First-principles data

| Crystal | Space group | System | Theory | Remark | Result | lab value |
|---|---|---|---|---|---|---|
| monoclinic YAl3N4 | Cm | - | r²SCAN | signs depend on the cell's orientation | electrooptic constant r62 0.35 pm/V; electrooptic constant r21 0.31 pm/V; electrooptic constant r13 -0.25 pm/V; electrooptic constant r51 -0.11 pm/V | - |
| In4P6N12S | Cm | - | r²SCAN | - | calculated bandgap energy 0.99 eV | - |
| monoclinic C16H18Au2Cl2S2 | P2_1/c | - | r2SCAN+rVV10 | - | energy above the hull (EAH) 117 meV/atom; energy of cohesion 4.63 eV per atom; crystallographic density Dx 2.73 g/cc; formation enthalpy with spin-orbit coupling -0.081 eV per atom | - |
| monoclinic CsKLi2Sn2S4 | Cm | - | GGA-PBEsol | - | average volume per atom 26.9 Å³/atom | - |
| trigonal GaAl2Sb3 | P3m1 | - | r²SCAN | - | average volume per atom 29.3 Å³/atom | - |
| rhombohedral Ce3CmZr4O14 | R-3m | - | r2SCAN+U | - | per-atom curium 5f orbital population (occupied states) 7.1; centroid of the occupied Cm 5f PDOS (VBM set to zero) -3.01 eV; per-atom electron population of the occupied Zr(4d) states 1.7; occupied Zr 4d band centre relative to the VBM -5.38 eV; per-atom electron population of the occupied O(2p) states 4.9; occupied O 2p band centre relative to the VBM -4.37 eV | - |
| tetragonal CaLa | P4/nmm | - | r²SCAN | - | plasma frequency 2.21 eV; square root of the mean-square Fermi velocity 2.74 ×10⁵ m/s; electrical resistivity times electron MFP 29.7 ×10⁻¹⁶ Ω m²; ωp,min 2.16 eV; largest intraband plasma frequency 2.30 eV; ρ0λ along the best axis 29.2 ×10⁻¹⁶ Ω m² | - |
| orthorhombic Y3Zr2Zn3 | Immm | - | r²SCAN | - | ρλ product along the least favorable axis 40.7 ×10⁻¹⁶ Ω m² | - |
| monoclinic ZrTiO4 | P2/c | Nb_Ti | r2SCAN with HSE06 band edges | further charges may be stable | FWHM at 300 K of the luminescence from hole capture by a centre of charge 0 0.56 eV | - |
| monoclinic C12H10Cl2N2S2 | Cc | - | r2SCAN+rVV10 | - | K/G 2.25; longitudinal sound velocity 3.60 km/s; shear-wave speed cs 1.90 km/s; average elastic wave velocity vm 2.12 km/s; Debye characteristic temperature 282 K; lower limit of lattice thermal conductivity 0.82 W m-1 K-1 | - |
| orthorhombic Ag3AsSe4 | Pmn2_1 | - | r2SCAN+rVV10 and r2SCAN | - | Fröhlich polaron constant α of conduction electrons 0.206; electron polaron binding energy 3.2 meV; polaron mass for electrons 0.14 m_0; hole Fröhlich coupling constant 0.605; binding energy of the hole polaron 9.3 meV; hole-polaron mass m_pol 1.1 m_0 | - |
| arsenopyrite FeAsS | - | - | r²SCAN | - | dE_g/dP 10.2 meV/GPa; calculated band gap volume deformation potential -1.54 eV; calculated V(∂Eg^dir/∂V) -2.42 eV; inverse volume compressibility 152 GPa | bulk modulus = 123 GPa (powder, synchrotron X-ray diffraction in a diamond anvil cell to 28.2 GPa) |
| rhombohedral TlNdS2 | R-3m | - | r2SCAN+rVV10 and r2SCAN | - | frequency of the strongest IR mode 171 cm⁻¹; intensity of the strongest IR band 1384 km/mol; total intensity of the IR-active modes 2043 km/mol; largest ωLO among the polar modes 279 cm⁻¹ | - |
| tetragonal AuGaSe2 | P4_2/m | I_Se, substitution level 1/16 | AM05 | doubtful: it includes the strain energy of another functional's geometry | substitutional energy 1.24 eV | - |
| monoclinic HfO2 | P21/c | N on O's site next to S on O's site | HSE | the host may rearrange around N_O–S_O(+3); a level of N_O–S_O may be missing | (+3/+1) thermodynamic transition level above the valence band edge 1.78 eV; (+3/+1) thermodynamic transition level below the conduction band edge 3.90 eV | - |
| TiTa2Mo4 | C2/m | - | EAM (force field) | - | VRH shear modulus G 92.48 GPa; E_VRH 242.6 GPa; Poisson's ratio (Voigt–Reuss–Hill average) 0.311; aggregate compressional wave velocity VP 5.426 km/s; transverse wave speed cT in a polycrystalline solid 2.839 km/s; θD from the mean sound velocity 372.1 K | - |